Calculated properties

Q: What does r2SCAN with HSE06 band edges give for Al on Mg's site in MgNb2O6 [Pbcn] (remark: further charges may be stable)?
A: The zero-phonon line energy E_ZPL for capture of a hole by the defect with charge 0 is 4.29 eV, the structural relaxation energy after a defect of charge 0 captures a hole is 0.89 eV, the mean phonon energy Eph for capture of a hole by the 0 charge state is 80 meV, the HR factor S, lower limit (h⁺ capture, charge state 0) is 11.2, the classical hole capture barrier (q = 0) is 3.25 eV and the Eem (radiative h⁺ capture, initial charge 0) is 3.40 eV.

Task: estimate the r2SCAN+rVV10 result for CsEr6CI12 [R-3].
Answer: rigidity modulus 15.8 GPa, Young's modulus of elasticity 38.5 GPa, Poisson's ratio ν 0.22, theoretical density 6.26 g cm⁻³, bulk modulus 22.8 GPa and universal elastic anisotropy index 0.07

Q: What does evGW@r2SCAN give for ordered Na0.5Rb0.5LaO2 [P-6m2]?
A: The theoretical electronic band gap is 5.86 eV.

Task: estimate the r2SCAN result for CdInCrS4 [Imma].
Answer: centre of gravity of the occupied Cr 3d states with respect to the top of the valence band -1.86 eV, S 3p electron count per atom (filled states) 4.8 and centre of gravity of the occupied S 3p states with respect to the top of the valence band -2.33 eV

Task: estimate the r2SCAN with spin–orbit coupling result for copper germanium selenide [Cc] (remark: The undoped crystal's own electrons and holes change the coefficient by 10 μV/K or more up to 10¹⁹ per cm³ at 300 K, up to 10²⁰ at 600 K and up to 10²⁰ at 900 K, and the second set's often at heavier doping and lower temperature too. Those values, of which some even have their sign reversed, hang on the gap, and on giving electrons and holes the same relaxation time. r2SCAN usually makes a gap too narrow. HSE06 gives these bands a gap of 0.42 eV).
Answer: intrinsic charge-carrier density (ni, 300 K) 2.2e+18 cm⁻³, intrinsic charge-carrier density (ni, 600 K) 1.8e+19 cm⁻³ and intrinsic charge-carrier density (ni, 900 K) 6.3e+19 cm⁻³

Task: estimate the r2SCAN result for Fe2CoNi [Fm-3m].
Answer: atomic volume 11.5 A^3/atom

Task: estimate the r2SCAN+rVV10 with HSE06 band edges result for a film of LuNiSb (110) (F-43m) on YScO3 (100) (Pnma).
Answer: valence band lineup (film measured from the substrate) 3.89 eV and conduction band lineup (film measured from the substrate) -2.06 eV

Task: estimate the r2SCAN result for the (001) surface plane of Co3Ga2Ge2 [Immm] (Ge termination above Co).
Answer: vacuum work function 4.55 eV

Task: estimate the r2SCAN result for Y4ON3 [P4/mmm].
Answer: bulk modulus K 169 GPa

Q: What does r2SCAN give for SnP2Se3S3 [R3] (remark: signs depend on the cell's orientation)?
A: The second-harmonic generation coefficient d22 is 58.5 pm/V, the second-harmonic generation coefficient d11 is 38.5 pm/V, the second-harmonic generation coefficient d33 is -29.4 pm/V and the second-harmonic generation coefficient d31 is 3.88 pm/V.

Task: estimate the r2SCAN result for PrAgPb [P63mc].
Answer: CIE L* 78, CIELAB a* 1, yellowness (b*) 5 and CIELAB chroma C* 5

Q: What does r2SCAN with spin–orbit coupling give for SmIrSi3 [I4mm] (remark: The undoped crystal's own electrons and holes change the coefficient by 10 μV/K or more up to 10²¹ per cm³ at 300 K, up to 10²¹ at 600 K and up to 10²¹ at 900 K, and the second set's often at heavier doping and lower temperature too. Those values hang on the overlap, and on giving electrons and holes the same relaxation time. In the DFT code and without spin-orbit coupling, HSE06 gives these bands no gap)?
A: The intrinsic thermopower at room temperature with a scattering rate proportional to the density of states is 5 μV K⁻¹, the intrinsic thermopower at 600 K with a scattering rate proportional to the density of states is 12 μV K⁻¹ and the intrinsic thermopower at 900 K with a scattering rate proportional to the density of states is 16 μV K⁻¹.

Task: estimate the r2SCAN result for HfTa3C4 [Pm-3m].
Answer: rigidity modulus 227.7 GPa and Young's modulus of elasticity 551 GPa

Q: What does r2SCAN+rVV10 give for Ba2GeSe4 [Ama2] (T = 300 K)?
A: The median mean free path of heat-carrying phonons is 12 nm, the median phonon group velocity (heat-carrying modes) is 1.5 km s⁻¹ and the median τph (heat carriers) is 8.3 ps.

Task: estimate the HSE06 result for cerium at the aluminum position in a-Al40O60 (at.%) (mean across sites) (remark: this method missed its lab check; a learned potential made the glass).
Answer: vertical defect level above Ev, charge state +1 to 0 3.86 eV, vertical transition level (+1 → 0), depth below the conduction band minimum 1.61 eV, vertical defect level above Ev, charge state 0 to +1 1.11 eV and vertical transition level (0 → +1), depth below the conduction band minimum 4.36 eV

Task: estimate the optB88-vdW result for LaCuZnGe2 [I-4m2].
Answer: formation energy per atom -0.51 eV per atom

Task: estimate the r2SCAN with spin–orbit coupling result for n = 2 Ruddlesden–Popper Ba3Hf2S7 (remark: The undoped crystal's own electrons and holes change the coefficient by 10 μV/K or more up to 10¹⁸ per cm³ at 900 K, and the second set's often at heavier doping and lower temperature too. Those values hang on the gap, and on giving electrons and holes the same relaxation time. r2SCAN usually makes a gap too narrow. HSE06 gives these bands a gap of 1.49 eV).
Answer: thermopower S (undoped, a direction, 600 K) -762 μV K⁻¹, thermopower S (undoped, a direction, 900 K) -515 μV K⁻¹, intrinsic Seebeck coefficient along the c axis at 600 K 1080 μV K⁻¹ and intrinsic Seebeck coefficient along the c axis at 900 K 799 μV K⁻¹

Task: estimate the r2SCAN result for GdPt2Sn [P63/mmc].
Answer: Gd-site Vzz -7.84 ×10²¹ V/m², Gd quadrupolar asymmetry parameter ηQ 0.00, abs(CQ) for Gd 241 MHz, highest-frequency Gd NQR line 120 MHz, Sn-site Vzz 17.6 ×10²¹ V/m² and Sn quadrupolar asymmetry parameter ηQ 0.00

Task: estimate the r2SCAN result for SrAsO3 [P1].
Answer: highest infrared-active longitudinal optical mode frequency 899 cm⁻¹

Task: estimate the PBEsol result for tin at the gallium position (site 2 of 2) in VGa3 [I4/mmm] (1-in-27 replacement).
Answer: average DOS within approximately ±0.4 eV of the Fermi level 0.423 states/eV per atom

Q: What does r2SCAN give for Pd14GaTe [Amm2]?
A: The ħω_p is 3.07 eV, the root mean square (RMS) electron velocity on the Fermi surface is 2.29 ×10⁵ m/s, the ρ0 × λ is 14.3 ×10⁻¹⁶ Ω m², the lowest plasma frequency ωp is 2.79 eV, the largest principal value of ωp is 3.30 eV and the resistivity–mean free path product along the best axis is 12.6 ×10⁻¹⁶ Ω m².

Task: estimate the r2SCAN result for Ti3Fe2Cu [P4/mmm].
Answer: ħω_p 4.63 eV, root mean square (RMS) electron velocity on the Fermi surface 3.83 ×10⁵ m/s, ρ0 × λ 9.88 ×10⁻¹⁶ Ω m², lowest plasma frequency ωp 4.35 eV, largest principal value of ωp 4.76 eV and resistivity–mean free path product along the best axis 9.25 ×10⁻¹⁶ Ω m²

Q: What does r2SCAN give for Bi2AmO4Br [P4/mmm]?
A: The DOS at EF is 0.090 per eV per atom.

Task: estimate the LDA result for cubic calcium titanium trioxide [Pm-3m].
Answer: atomic volume 11.1 A^3/atom
Experimentally, CaTiO3 (Pnma) has a volume of 11.17 Å³/atom (298 K, diffraction).

Task: estimate the r2SCAN+rVV10 result for Cs3Y2ThS6 [C2/m].
Answer: formation energy per atom -2.10 eV per atom

Task: estimate the r2SCAN+rVV10 result for Tl2BiCuCl6 [I4mm].
Answer: average electron effective mass 0.40 mₑ

Q: What does r2SCAN with HSE06 band edges give for Nb vacancy in Ba2InNbO6 [Fm-3m] (remark: further charges may be stable)?
A: The zero-phonon transition energy for electron capture by the q = -1 defect is 2.84 eV and the classical barrier height Eb for radiationless electron capture at defect charge -1 is 0.01 eV.

Q: What does r2SCAN+rVV10 give for C28H18Cl6Cu2N2O16 [P-1]?
A: The N-site Vzz is 1.95 ×10²¹ V/m², the N quadrupolar asymmetry parameter ηQ is 0.41, the abs(CQ) for N is 0.961 MHz, the highest-frequency N NQR line is 0.818 MHz, the Cu-site Vzz is -14.7 ×10²¹ V/m² and the Cu quadrupolar asymmetry parameter ηQ is 0.25.

Q: What does r2SCAN+rVV10 give for C16H36N4NiO4P2S4 [P-1]?
A: The energy above the convex hull is 133 meV/atom, the energy of cohesion is 4.24 eV per atom and the theoretical density is 1.51 g cm⁻³.

Task: estimate the r2SCAN result for Li3In4N4 [R3m].
Answer: bulk modulus K 93 GPa

Q: What does r2SCAN with HSE06 band edges give for Sb on Sn's site in Sn7GeO16 [Immm] (site 2a at 0 0 0, in the growth that favours it most) (remark: further charges may be stable)?
A: The E_f(q = +1, EF = E_VBM) is -2.93 eV.

Task: estimate the r2SCAN result for Sc6Co2Al [Immm].
Answer: formation energy per atom -0.25 eV per atom